Experimentally, RbLaS2 (R-3m) has a band gap of 3.84 eV (doped, band edge in photoluminescence excitation). rhombohedral RbLaS2 (R-3m, No. 166) was studied in DD-r2SCANH with spin-orbit coupling, where its calculated band-gap energy equals 4.22 eV.
Within r2SCAN, apatite-type strontium chlorovanadate is found to have a calculated band-gap energy of 4.37 eV.
Within r2SCAN+SOC, monoclinic CsIn5S8 (C2/m, No. 12) is found to have a r²SCAN energy gap with spin-orbit interaction of 1.91 eV.
Within r2SCAN+rVV10, BeAl2SiN4 (Pc) is found to have a shear modulus of 151 GPa and a Young's modulus E of 370 GPa.
monoclinic Lu4CoCl5 (C2/m, No. 12) was studied in HSE06, where its calculated band-gap energy equals 0.00 eV.
cubic ScHfCo4 (F-43m, No. 216) was studied in r2SCAN+SOC, where its orbital magnetic moment of scandium with spins along the a axis equals -0.014 μ_B, its orbital magnetic moment of hafnium with spins along the a axis equals -0.022 μ_B and its orbital magnetic moment of cobalt with spins along the a axis equals 0.075 μ_B.
Within linear response in PBEsol, orthorhombic Ca2GaSi3 (Imm2, No. 44) is found to have an electron-phonon coupling parameter λel-ph of 0.57.
Within SevenNet-l3i5 (machine-learned potential), tetragonal Tl2TeO2F4 (I4/m, No. 87) is found to have a mean atomic volume of 20.2 Å3/atom.
Ag3NSeO3 (R3c) was studied in r2SCAN, where its average phonon frequency of the Ag atoms equals 89 cm^-1, its average phonon frequency of the N atoms equals 523 cm^-1, its average phonon frequency of the Se atoms equals 307 cm^-1 and its average phonon frequency of the O atoms equals 408 cm^-1.
triclinic LaNiCu2 (P-1, No. 2) was studied in r2SCAN, where its abs. cross section per particle volume (small sphere in water, 400–700 nm) equals 16 μm²/μm³ and its abs. cross section per particle volume (small sphere in water, 700–1350 nm) equals 5.8 μm²/μm³.
rhombohedral LiCu6 (R-3, No. 148) was studied in r2SCAN, where its shear modulus equals 50 GPa and its Young's modulus E equals 133 GPa.
Within PBEsol, NaTl3Br4 (Cmmm) is found to have a formation energy per atom of -1.07 eV/atom.
Within HSE06, monoclinic In2V2O7 (C2/m, No. 12) is found to have a largest atom-resolved magnetic moment of 0.76 μ_B and a μ_0M_s of 0.16 T.
Within HSE06, rhombohedral LiScAlBiO6 (R3, No. 146) (ε_[1-100] = -1.5%, uniaxial) is found to have a calculated band-gap energy of 2.80 eV.
In the lab, unstrained NbAs (I41md) shows a band gap of 0 eV (metallic, no gap). Within HISS+SOC, tetragonal niobium arsenide (I4_1md, No. 109) ((100)-plane biaxial strain: -1.2%) is found to have a calculated band-gap energy of 0.00 eV.
orthorhombic sodium fluoroborate (ε_[001] = -1.2%, uniaxial) was studied in PBEsol, where its static dielectric constant equals 4.5.